First-principles data

Compound & Symmetry & Method & Result & measured \\
\hline
hcp Gd & P63/mmc & r²SCAN & Vzz(Gd) 1.52 ×10²¹ V/m²; η of the EFG at Gd 0.00; magnitude of e²qQ/h at the Gd site 46.8 MHz; highest nuclear quadrupole resonance frequency of gadolinium 23.4 MHz & quadrupole coupling 108 MHz (for Gd, for ¹⁵⁵Gd, at 4.2 K, by Mössbauer spectroscopy, on a polycrystal) \\
Ce₂HfNa₃S₆ & C2/m & r²SCAN & Vzz(Hf) -5.72 ×10²¹ V/m²; η of the EFG at Hf 0.16; magnitude of e²qQ/h at the Hf site 466 MHz; highest nuclear quadrupole resonance frequency of hafnium 99.7 MHz & - \\
LaAgAuGe2 & I-4m2 & r²SCAN & Vzz(Ge) 5.66 ×10²¹ V/m²; η of the EFG at Ge 0.77; magnitude of e²qQ/h at the Ge site 26.8 MHz; highest nuclear quadrupole resonance frequency of germanium 4.25 MHz & - \\
C₁₈H₂₈FeN₁₄O₂Se₂ & P-1 & r2SCAN+rVV10 & Vzz(Fe) -1.55 ×10²¹ V/m²; η of the EFG at Fe 0.23; Vzz(O) -14.2 ×10²¹ V/m²; η of the EFG at O 0.83; magnitude of e²qQ/h at the O site 8.81 MHz; highest nuclear quadrupole resonance frequency of oxygen 2.40 MHz & - \\
MnSnTi & P6₃/mmc & r²SCAN & Vzz(Ti) -1.65 ×10²¹ V/m²; η of the EFG at Ti 0.00; magnitude of e²qQ/h at the Ti site 9.85 MHz; highest nuclear quadrupole resonance frequency of titanium 2.11 MHz; Vzz(Mn) 3.09 ×10²¹ V/m²; η of the EFG at Mn 0.00 & - \\
AgAs₂NaO₆ & C2/c & r²SCAN & Vzz(Na) 0.78 ×10²¹ V/m²; η of the EFG at Na 0.89; magnitude of e²qQ/h at the Na site 1.96 MHz; highest nuclear quadrupole resonance frequency of sodium 1.10 MHz; Vzz(Ag) -9.82 ×10²¹ V/m²; η of the EFG at Ag 0.20 & - \\
AgS₇SnY₃ & P6₃ & r²SCAN & Vzz(Ag) 9.08 ×10²¹ V/m²; η of the EFG at Ag 0.00; Vzz(Y) -4.83 ×10²¹ V/m²; η of the EFG at Y 0.30; Vzz(Sn) -3.65 ×10²¹ V/m²; η of the EFG at Sn 0.00 & - \\
CaCrGe₂O₆ & P2₁/c & r2SCAN+U & Vzz(Ca) -3.42 ×10²¹ V/m²; η of the EFG at Ca 0.27; magnitude of e²qQ/h at the Ca site 3.38 MHz; highest nuclear quadrupole resonance frequency of calcium 0.718 MHz; Vzz(Cr) -2.66 ×10²¹ V/m²; η of the EFG at Cr 0.18 & - \\
AcHgO₃Rb & P2₁/m & r²SCAN & Vzz(Rb) -5.90 ×10²¹ V/m²; η of the EFG at Rb 0.74; magnitude of e²qQ/h at the Rb site 19.0 MHz; highest nuclear quadrupole resonance frequency of rubidium 10.3 MHz; Vzz(Ac) 32.6 ×10²¹ V/m²; η of the EFG at Ac 0.44 & - \\
Ce₂N₆NbW & P2₁/c & r²SCAN & Vzz(Nb) -3.10 ×10²¹ V/m²; η of the EFG at Nb 0.58; magnitude of e²qQ/h at the Nb site 24.0 MHz; highest nuclear quadrupole resonance frequency of niobium 3.88 MHz; Vzz(W) -8.59 ×10²¹ V/m²; η of the EFG at W 0.46 & - \\
Cl₅HK₂Sn & Cmc2₁ & r2SCAN+rVV10 & Vzz(Sn) -7.08 ×10²¹ V/m²; η of the EFG at Sn 0.35; Vzz(H) 2.20 ×10²¹ V/m²; η of the EFG at H 0.03; magnitude of e²qQ/h at the H site 0.152 MHz; highest nuclear quadrupole resonance frequency of hydrogen 0.115 MHz & - \\
B₂MoO₆Sr & R-3 & r2SCAN+U & Vzz(O) -6.79 ×10²¹ V/m²; η of the EFG at O 0.87; magnitude of e²qQ/h at the O site 4.20 MHz; highest nuclear quadrupole resonance frequency of oxygen 1.14 MHz & - \\
AlCsO₈Si₃ & P-1 & r²SCAN & Vzz(Cs) 8.21 ×10²¹ V/m²; η of the EFG at Cs 0.99; magnitude of e²qQ/h at the Cs site 0.681 MHz; highest nuclear quadrupole resonance frequency of cesium 0.131 MHz; Vzz(Al) 0.91 ×10²¹ V/m²; η of the EFG at Al 0.79 & - \\
BaSn₄Te₅ & Immm & r2SCAN+rVV10 & Vzz(Ba) -8.89 ×10²¹ V/m²; η of the EFG at Ba 0.42; magnitude of e²qQ/h at the Ba site 50.7 MHz; highest nuclear quadrupole resonance frequency of barium 26.1 MHz & - \\
SrNiNpS3 & Cmcm & r²SCAN & Vzz(Sr) 3.31 ×10²¹ V/m²; η of the EFG at Sr 0.25; magnitude of e²qQ/h at the Sr site 24.4 MHz; highest nuclear quadrupole resonance frequency of strontium 4.05 MHz; Vzz(Ni) -2.38 ×10²¹ V/m²; η of the EFG at Ni 0.12 & - \\
BaGe₂IrPd & I-4m2 & r²SCAN & Vzz(Ba) -9.28 ×10²¹ V/m²; η of the EFG at Ba 0.00; magnitude of e²qQ/h at the Ba site 52.9 MHz; highest nuclear quadrupole resonance frequency of barium 26.5 MHz; Vzz(Pd) 4.29 ×10²¹ V/m²; η of the EFG at Pd 0.00 & - \\
CoMgScY & P4mm & r²SCAN & Vzz(Y) -1.57 ×10²¹ V/m²; η of the EFG at Y 0.00; Vzz(Sc) 1.97 ×10²¹ V/m²; η of the EFG at Sc 0.00; magnitude of e²qQ/h at the Sc site 10.5 MHz; highest nuclear quadrupole resonance frequency of scandium 2.24 MHz & - \\
CoH₆Sm & R-3m & r²SCAN & Vzz(Co) -1.28 ×10²¹ V/m²; η of the EFG at Co 0.00; magnitude of e²qQ/h at the Co site 13.0 MHz; highest nuclear quadrupole resonance frequency of cobalt 2.79 MHz; Vzz(H) 1.09 ×10²¹ V/m²; η of the EFG at H 0.37 & - \\
K3CuF6 & P-1 & r²SCAN & Vzz(Cu) 0.11 ×10²¹ V/m²; η of the EFG at Cu 0.93; magnitude of e²qQ/h at the Cu site 0.583 MHz; highest nuclear quadrupole resonance frequency of copper 0.331 MHz & - \\
Ag2Mg2SeO6 & C2/m & r²SCAN & Vzz(Ag) -17.9 ×10²¹ V/m²; η of the EFG at Ag 0.12; Vzz(Mg) 1.20 ×10²¹ V/m²; η of the EFG at Mg 0.03; magnitude of e²qQ/h at the Mg site 5.78 MHz; highest nuclear quadrupole resonance frequency of magnesium 1.73 MHz & - \\
C₁₃H₁₇NO₃S₃ & P-1 & r2SCAN+rVV10 & Vzz(N) -10.4 ×10²¹ V/m²; η of the EFG at N 0.31; magnitude of e²qQ/h at the N site 5.13 MHz; highest nuclear quadrupole resonance frequency of nitrogen 4.24 MHz & - \\
Ca₅PdZn₄ & P4/mmm & r²SCAN & Vzz(Pd) -4.92 ×10²¹ V/m²; η of the EFG at Pd 0.00; magnitude of e²qQ/h at the Pd site 78.5 MHz; highest nuclear quadrupole resonance frequency of palladium 23.6 MHz & - \\
GaMnPtZn & I-4m2 & r²SCAN & Vzz(Mn) 6.70 ×10²¹ V/m²; η of the EFG at Mn 0.00; magnitude of e²qQ/h at the Mn site 53.5 MHz; highest nuclear quadrupole resonance frequency of manganese 16.0 MHz; Vzz(Zn) -2.46 ×10²¹ V/m²; η of the EFG at Zn 0.00 & - \\
LaPt4Bi12 & Im-3 & r2SCAN+rVV10 & Vzz(La) 0.00 ×10²¹ V/m²; Vzz(Bi) 12.8 ×10²¹ V/m²; η of the EFG at Bi 0.09; magnitude of e²qQ/h at the Bi site 130 MHz; highest nuclear quadrupole resonance frequency of bismuth 21.7 MHz & - \\